Calculated properties

ilmenite-type TlSbO$_{3}$, at 300 K by r2SCAN+rVV10 → 50% thermal conductivity accumulation frequency 85 1/cm, 90% thermal conductivity accumulation frequency 293 1/cm
ZrSe3 (P21/m), electrons by HSE06 + SOC → thermopower at 900 K for a doping level of 1e+18 cm⁻³ -572 uV/K, thermopower at 900 K for a doping level of 1e+19 cm⁻³ -483 uV/K, thermopower at 900 K for a doping level of 1e+20 cm⁻³ -289 uV/K, thermopower at 900 K for a doping level of 1e+21 cm⁻³ -125 uV/K
Sm$_{2}$Ir$_{2}$Cu (Immm), (011)-oriented surface by r²SCAN → work function 3.80 eV
BiPd$_{2}$ZrS$_{6}$ (P2$_{1}$/c), no spin by r2SCAN+rVV10 → heat of formation -0.79 eV atom⁻¹
RbTaF$_{6}$ (rubidium hexafluorotantalate) (Fm-3m), +2% uniaxial strain along [001] by SG4 → static k value 3.8
wurtzite indium phosphide (P6$_{3}$mc), -2.4% biaxial strain in the (11-20) plane, other dimensions held by GLLB-SC → calculated E$_{g}$^dir 1.773 eV [experiment: InP (P63mc): band gap 1.42 eV (nanostructure, 300 K, photoluminescence)]
Cs$_{2}$LiVI$_{6}$ (P-3m1), +1% uniaxial strain along [0001] by vdW-DF2 → N(E) within ~0.2 eV of E$_{F}$ 0.721 states/eV per atom, spin polarisation of the electronic states near the Fermi level 99.31 %, highest spin moment of any atom 2.187 μ_B, energy difference ΔE with respect to the unstrained lattice 0.319 meV atom⁻¹, uniaxial stress (tension positive) 0.238 GPa
GaAl$_{2}$CrS$_{6}$ (C2/c), at 300 K by r²SCAN → median free path of the heat carriers 81 nm, median group velocity of heat-carrying phonons 3.8 km s⁻¹, median τ of heat-carrying phonons 20 ps